DFT results

Calculations on BaZnPb3 (Pm-3m) with r²SCAN yield a volume per atom of 33 Å³ per atom.
Calculations on WGeV (I4mm) with r²SCAN yield an electronic DOS in a window of about ±0.2 eV centered on the Fermi energy of 0.883 states/eV per atom, an average electron speed at the Fermi level of 3.716 10⁵ m/s, a Hill shear modulus of 79.93 GPa, a Young's modulus (Voigt–Reuss–Hill average) of 213.9 GPa, an elastic stiffness constant C11 of 306.9 GPa and an elastic stiffness constant C12 of 166.9 GPa.
Calculations on YCr4P2 (P42/mnm) (double counting: fixed, kelvin: 600) with PBEsol+DMFT at 600 K with a fixed double counting, paramagnetic yield a DMFT spectral gap in the paramagnetic state of 0.0 eV, a DMFT mass enhancement of 2.8, a coefficient of the T-linear electronic heat capacity per formula unit in DMFT of 74.1 mJ/(mol K²), a largest PM-state long-lived site magnetic moment along one axis calculated with DMFT of 1.4 Bohr magnetons and a highest DMFT-calculated instantaneous local moment along the quantization axis of 2.55 Bohr magnetons.
Calculations on SrRh2Si2 (I4/mmm) with r²SCAN yield a ΔE_f of -1.0 eV/atom.
With Tersoff (force field), we obtain for GeSi3 (P-4m2) (-0.8% biaxial strain in the (001) plane) an energy relative to the unstrained structure of 1.226 meV per atom and a ⟨σ_∥⟩ (tension positive) of -1.193 GPa.
With LDA, we obtain for a two-dimensional crystal of InGaS2 (remark: doubtful) an IP of 6.7 eV.
Calculations on BaY3O5 (Cmcm) with PBE yield a calculated density of 5.69 g/cm3, a decomposition energy (negative if stable) of 121 meV per atom, a cohesive energy E_c of 6.49 eV/atom and a DOS at the Fermi level of 0.17 per eV per atom.
Calculations on rock-salt LaS ((001) in-plane biaxial strain of -2.4%) with PBE (remark: without LO-TO splitting) yield a maximum zone-center phonon frequency (no LO-TO splitting) of 286 cm^-1.
Calculations on YGaN2 (P3m1) with PET-OMat-S (machine-learned potential) yield a ΔE_f of -0.9 eV/atom.
With r²SCAN, we obtain for BaLa2Ti3O10 (Cmcm) a ΔE_f of -3.6 eV/atom.
With rev-vdW-DF2, we obtain for Bi2SbTeI (R3m) a net magnetization of 0.0 μB/atom.
With PBEsol, we obtain for Ru2Cu (P-3m1) a calculated density of 11.35 g/cm3, a mean nearest-neighbour (NN) spacing of 2.594 angstrom, an a of 2.651 angstrom, a c of 6.387 angstrom and an average Cu-site bond length (12 nearest neighbors) of 2.651 angstrom.
With r²SCAN, we obtain for LaAgSb2 (P4/nmm) (remark: doubtful) an electronic DOS in a window of about ±0.2 eV centered on the Fermi energy of 0.235 states/eV per atom.
Calculations on Heusler Rh2MnGe (Fm-3m) with r²SCAN yield a volume per atom of 14 Å³ per atom.
With r²SCAN, we obtain for Ag7CuAs4O14Cl (Cc) a volume per atom of 14 Å³ per atom. When it is measured, the volume is 14.18 Å³/atom (diffraction).
Calculations on MgO with PBE (remark: without LO-TO splitting) yield a maximum zone-center phonon frequency (no LO-TO splitting) of 368 cm^-1. In experiments on MgO (Fm-3m), the highest zone-centre phonon is 401 cm⁻¹ (rocksalt, powder, IR absorption).
Calculations on Ag3Ir (P-6m2) with PBEsol yield a volume per atom of 16 Å³ per atom.
With PBEsol, we obtain for CdZnSiO4 (Imma) a CBM effective mass of 0.28 m₀.
Calculations on L12 TiPd3 with PBEsol yield a bulk resistivity at room temperature of 12 μΩ cm.
With PBE, we obtain for antifluorite Li2S a volume per atom of 16 Å³ per atom. Experiment gives Li2S (Fm-3m) a volume of 15.62 Å³/atom (diffraction).
Calculations on Zn2GeSiAs4 (P2221) with r2SCAN+rVV10, averaged at 300 K yield an average effective mass of holes of 0.33 m₀.
With r2SCAN+rVV10, we obtain for RbTl2SbF6 (P1) a calculated density of 6.14 g/cm3, a decomposition energy (negative if stable) of 45 meV per atom and a cohesive energy E_c of 3.75 eV/atom.
Calculations on Rb2PuF6 (R-3m) with r2SCAN+rVV10 yield a K_0 of 18 GPa.
With r2SCAN+rVV10, we obtain for In2ONCl (R-3m) a net magnetization of 0.0 μB/atom.
Calculations on ThAgAu2 (Fm-3m) with r²SCAN yield a volume per atom of 22 Å³ per atom.
With MACE-MPA-0 (machine-learned potential), we obtain for TiRhIrAl (P4mm) (remark: without LO-TO splitting) a maximum zone-center phonon frequency (no LO-TO splitting) of 341 cm^-1.
With PBEsol, we obtain for InSbSe2 (I4/mcm) a calculated band gap E_g of 0.0 eV.
With r2SCAN+U, we obtain for NiRhO(AsO4) (C2/c) a calculated band gap E_g of 0.7 eV.
With HSE06@PBE, we obtain for NaCl (at 6 gigapascals) a calculated minimum direct energy gap of 7.241 eV. Experiment gives NaCl (Fm-3m) at ambient pressure an optical gap of 7.9 eV (lowest absorption peak).
With r2SCAN+rVV10, we obtain for BiTe2O5Cl (P4/mmm) a volume per atom of 14 Å³ per atom.
With r2SCAN+rVV10, we obtain for Li2V5F12 (R-3) a ΔE_f of -3.0 eV/atom.
Calculations on the (110) surface plane of inverse perovskite Ba3PbO with r²SCAN yield a vacuum work function of 1.6 eV.